Cu2ZnSn0.5Ge0.5S4 [I-4, no. 82], random alloy by HSE06 → calculated band-gap energy (incl. SOC) 1.55 eV, calculated band gap bowing parameter 0.20 eV [observed: undoped Cu2ZnSn0.5Ge0.5S4 (alloy, I-4): band gap = 1.9 eV (spectroscopic ellipsometry at room temperature)]
junction between InAlAs (50% In) and InAlAs (68.75% In), (001) orientation, at the in-plane lattice constant of InP by HSE06+SOC → ΔEc (In0.6875Al0.3125As relative to In0.5Al0.5As) -0.258 eV, ΔEv (In0.5Al0.5As relative to In0.6875Al0.3125As) -0.168 eV, calculated band gap Eg of In0.5Al0.5As 1.43 eV, calculated band gap Eg of In0.6875Al0.3125As 1.00 eV
CdKP [P-6m2, no. 187] by RPA@r²SCAN → E_form -0.41 eV atom⁻¹
WScMg2O6 [R3, no. 146] by SevenNet-0 (machine-learned potential) → volume 11.3 A^3/atom
tetragonal TiAlN2 (001) [rock salt (100)] on tetragonal BaTiO3 (100) by r²SCAN+rVV10 (remark: this method failed a lab check: work of separation) → work per unit area to separate the interface into two free surfaces 4.14 J/m2
SrY2O4 [Fd-3m], electrons by HSE06+SOC → highest power factor normalised by the relaxation time at 600 K with a Seebeck coefficient of magnitude no less than 100 microvolts per K 7.5 ×10¹⁰ W/(m K² s), highest power factor normalised by the relaxation time at 900 K with a Seebeck coefficient of magnitude no less than 100 microvolts per K 18 ×10¹⁰ W/(m K² s)
NbK2Si6O15 [P-1, no. 2] by r2SCAN → density-of-states mass of conduction electrons 11 m_0, effective density of states in the conduction band at room temperature 9e+20 cm⁻³, energy separation to the next conduction band of the same spin 0.04 eV, E_CBM(opposite spin) − E_CBM 0.48 eV, effective mass (holes) 24 m_0, mdh* 10 m_0
full-Heusler AlNi2Mn by HISS (remark: doubtful) → lowest optical-branch frequency at the BZ center (negative for an imaginary mode) 234.1 cm⁻¹
a-In–Ga–Zn–O (14.3 at.% In, 14.3 at.% Ga, 14.3 at.% Zn and 57.1 at.% O), gold at an interstitial site, mean over sites by HSE06 (remark: this method missed its lab check; a learned potential made the glass; only 2 of 6 sites gave a value) → Et − EV, vertical transition +3 → +2 2.67 eV, Ec − E_vert(+3→+2) 0.03 eV, Et − EV, vertical transition +1 → +2 -0.15 eV, Ec − E_vert(+1→+2) 2.80 eV
ZrZn/ZnO (0001) Schottky junction by r²SCAN with HSE06 band edges (remark: this method failed its lab check) → electron Schottky barrier -0.77 eV, hole Schottky barrier 3.27 eV
SrGeF6 [Fm-3m] by HSE06 (remark: doubtful) → directionally averaged hole effective mass (harmonic mean) 6.545 m_0
RuYbRa2O6 [Fm-3m, no. 225] by r2SCAN → volume 14.7 A^3/atom
AlCuPdNi [I-4m2, no. 119] by r2SCAN → Bader partial charge averaged over Ni sites -0.53 e, Bader partial charge averaged over Pd sites -1.28 e, Bader partial charge averaged over Cu sites -0.05 e, Bader partial charge averaged over Al sites 1.85 e
Au2RhSc [I4/mmm, no. 139] by r2SCAN → density of states at the Fermi level 0.29 per eV per atom
C14H9I [Pnma, no. 62] by r²SCAN+D4+SOC (remark: doubtful) → directionally averaged hole effective mass (harmonic mean) 3.873 m_0
Pt4Zr2HfSb4 [I-42m, no. 121] by GLLB-SC → calculated band-gap energy 1.24 eV
GaHf2Sb3 [P-4m2, no. 115], pressure: 3 GPa by HSE06 → lowest optical-branch frequency at the BZ center (negative for an imaginary mode) 82.56 cm⁻¹
In2YLa6 [C2/m, no. 12] by r2SCAN → interband contribution to ε2 at 0.5 eV 90, interband contribution to ε2 at 0.75 eV 66, interband contribution to ε2 at 1 eV 51, interband contribution to ε2 at 1.25 eV 44, interband contribution to ε2 at 1.5 eV 36, interband contribution to ε2 at 2 eV 24
B2 RhAl [Pm-3m] by LDA → E_form -1.09 eV atom⁻¹ [observed: formation enthalpy = -212.7 kJ/mol, or -1.102 eV/atom (powder, direct synthesis calorimetry)]
RbRa2AtO6 [R-3] by r²SCAN shifted to the HSE06 gap → long-wavelength refractive index 1.89, electronic dielectric constant 3.59, refractive index n (λ = 589 nm) 1.94, long-wavelength refractive-index anisotropy 0.010, birefringence at 589 nm 0.012, Abbe coefficient 25
TlPd2Li [I4/mmm, no. 139] by r2SCAN → Bader partial charge averaged over Li sites 0.86 e, Bader partial charge averaged over Pd sites -0.49 e, Bader partial charge averaged over Tl sites 0.13 e
SnRh2Ba2 [C2/c, no. 15] by r2SCAN → wavelength of the reflectance dip 430 nm, reflectance at the dip minimum 45 %
LaNbRh2Sb2 [Pmn21] by r2SCAN → E_form -0.89 eV atom⁻¹
SnPbMg2Se4 [Pmm2, no. 25] by MACE-MPA-0 (machine-learned potential) → lowest optical-branch frequency at the BZ center (negative for an imaginary mode) -65.42 cm⁻¹
ordered Hf2.5Zr0.5ZnO [Amm2, no. 38] by r2SCAN → DOS within ~0.4 eV of EF 0.559 states/eV per atom, Hill shear modulus 89.98 GPa, Hill-averaged Young's modulus 226.8 GPa, energy relative to the composition-weighted average of Zr3ZnO and Hf3ZnO in their Cmcm forms 0.581 meV/atom, Poisson's ratio (Voigt–Reuss–Hill average) 0.260, aggregate compressional wave velocity VP 4.876 km s⁻¹
Sn2GaPt9 [P4/mmm, no. 123] by r2SCAN → density of states at the Fermi level 0.41 per eV per atom
Rh3CoLa8 [R-3m, no. 166] by r2SCAN → E_form -0.44 eV atom⁻¹
TcMnBaO6 [P312, no. 149] by r²SCAN+U → energy above the hull (EAH) 68 meV/atom, D_calc 5.00 g/cm^3
TiGa4C4 [P-3m1] by r2SCAN → net spin moment 0.00 μB/atom
Nb2CSe [P63/mmc] by r2SCAN → number of electrons in occupied 4d states per Nb atom 4.1, centre of gravity of the occupied Nb 4d states with respect to the Fermi energy -3.95 eV, number of electrons in occupied 2p states per C atom 3.2, centre of gravity of the occupied C 2p states with respect to the Fermi energy -4.84 eV, number of electrons in occupied 4p states per Se atom 4.5, centre of gravity of the occupied Se 4p states with respect to the Fermi energy -5.06 eV
InCuLa2Se5 [Cmc2_1, no. 36] by r2SCAN → distance between the nearest copper and selenium atoms 2.39 angstrom, distance between the nearest indium and selenium atoms 2.69 angstrom, distance between the nearest lanthanum and selenium atoms 3.00 angstrom
α-VNaO3 by DD-RSH-CAM → calculated band-gap energy 7.15 eV [observed: band gap = 3.1 eV (powder, 295 K, diffuse reflectance)]